ZrMnSi in P4/nmm
functional: r²SCAN
distance to the convex hull: 45 meV per atom
E_coh: 5.25 eV/atom
D(EF): 0.50 per eV per atom
γ_band: 3.54 mJ/(mol K²)
ρ: 5.94 g cm⁻³

Sc2CuGa8 in No. 123
functional: r²SCAN
distance to the convex hull: 18 meV per atom
E_coh: 3.53 eV/atom
D(EF): 0.34 per eV per atom
γ_band: 8.9 mJ/(mol K²)
ρ: 6.42 g cm⁻³

Ti2FeCo2 in Immm, -1% uniaxial strain along [001]
functional: PBEsol+DMFT
Sommerfeld coefficient γ: 34.405 mJ/(mol K²)

amorphous Si0.62Al0.27Ca0.11O0.933N0.548
functional: r2SCAN+rVV10
remark: a learned potential made the glass
lattice vibrational entropy at 300 K: 1.56 k_B per atom
energy of zero-point motion: 99.7 meV per atom

RhPt2Al3 in P4/mmm
functional: PBEsol+DMFT
Sommerfeld coefficient γ: 5.940 mJ/(mol K²)

Mn3Ru4Ga in No. 47
functional: r²SCAN
distance to the convex hull: 26 meV per atom
E_coh: 4.92 eV/atom
D(EF): 0.57 per eV per atom
γ_band: 10.72 mJ/(mol K²)
ρ: 9.91 g cm⁻³

ordered Sr0.2Ca0.8Zn in No. 123
functional: r²SCAN
distance to the convex hull: 35 meV per atom
E_coh: 1.96 eV/atom
D(EF): 0.61 per eV per atom
γ_band: 2.90 mJ/(mol K²)
ρ: 3.77 g cm⁻³

Sr2Ir3PtGe4 in No. 115
functional: r²SCAN
distance to the convex hull: 78 meV per atom
E_coh: 5.29 eV/atom
D(EF): 0.57 per eV per atom
γ_band: 13.4 mJ/(mol K²)
ρ: 10.86 g cm⁻³
E_form (SOC): -0.663 eV/atom

Zr4SnSbN2 in No. 187
functional: r²SCAN
distance to the convex hull: 114 meV per atom
E_coh: 5.98 eV/atom
D(EF): 0.51 per eV per atom
γ_band: 9.68 mJ/(mol K²)
ρ: 7.55 g cm⁻³
E_form (SOC): -1.217 eV/atom

amorphous Si66C34 (ρ = 2.531 g/cm³)
functional: r2SCAN+rVV10
remark: a learned potential made the glass
lattice vibrational entropy at 300 K: 1.68 k_B per atom
energy of zero-point motion: 84.1 meV per atom

PdNi3S4 in No. 215
functional: PBEsol+DMFT
Sommerfeld coefficient γ: 22.176 mJ/(mol K²)

Ti2Co in No. 139, at a pressure of 8 GPa
functional: PBEsol+DMFT
Sommerfeld coefficient γ: 8.772 mJ/(mol K²)
experimental value: Ti2Co (Fd-3m): Sommerfeld coefficient 5.85 mJ/(mol K²) (by heat capacity, on a single crystal)

MgAu4In in Cmmm
functional: r²SCAN
distance to the convex hull: 36 meV per atom
E_coh: 3.30 eV/atom
D(EF): 0.29 per eV per atom
γ_band: 4.08 mJ/(mol K²)
ρ: 14.03 g cm⁻³
E_form (SOC): -0.330 eV/atom

MnCoB in No. 51
functional: r²SCAN
distance to the convex hull: 0.0 meV per atom
E_coh: 5.09 eV/atom
D(EF): 0.34 per eV per atom
γ_band: 2.37 mJ/(mol K²)
ρ: 7.45 g cm⁻³

Zr2VAl3 in No. 166, -2.4% uniaxial strain parallel to [0001]
functional: PBEsol+DMFT
Sommerfeld coefficient γ: 24.636 mJ/(mol K²)

NiPt5Cu4 in No. 123
functional: PBEsol+DMFT
Sommerfeld coefficient γ: 43.51 mJ/(mol K²)

CoNi3 in No. 194
functional: r²SCAN
distance to the convex hull: 37 meV per atom
E_coh: 4.65 eV/atom
D(EF): 1.29 per eV per atom
γ_band: 12.12 mJ/(mol K²)
ρ: 9.21 g cm⁻³

Ti4AlC2 in No. 63
functional: r²SCAN
distance to the convex hull: 75 meV per atom
E_coh: 6.08 eV/atom
D(EF): 0.44 per eV per atom
γ_band: 7.35 mJ/(mol K²)
ρ: 4.36 g cm⁻³

Ta2Co in No. 140, -2% equibiaxial strain in (001)
functional: PBEsol+DMFT
Sommerfeld coefficient γ: 6.351 mJ/(mol K²)

Sr2YMn2FeO9 in No. 165
functional: r2SCAN+U, harmonic
first phononic bandgap edge ratio f_upper/f_lower from r2SCAN+U (1 when there is no gap): 1
phonon zero-point energy EZP from r2SCAN with a Hubbard U correction: 62.4 meV per atom
vibrational entropy at 298 K (r2SCAN+U): 302 J/(mol K)

NbIr3 in P63/mmc
functional: r²SCAN
distance to the convex hull: 7 meV per atom
E_coh: 7.63 eV/atom
D(EF): 0.35 per eV per atom
γ_band: 3.28 mJ/(mol K²)
ρ: 18.76 g cm⁻³
E_form (SOC): -0.672 eV/atom
experimental value: NbIr3 (L12, Pm-3m): density 18.8 g/cm³

Pd2Cu5Ag in I4/mmm
functional: r²SCAN
distance to the convex hull: 52 meV per atom
E_coh: 3.86 eV/atom
D(EF): 0.31 per eV per atom
γ_band: 5.92 mJ/(mol K²)
ρ: 10.09 g cm⁻³

V4Cr2N3 in No. 5
functional: PBEsol+DMFT
Sommerfeld coefficient γ: 26.658 mJ/(mol K²)

Co7Ag in P-6m2, +1.2% uniaxial strain along [11-20]
functional: PBEsol+DMFT
Sommerfeld coefficient γ: 176.72 mJ/(mol K²)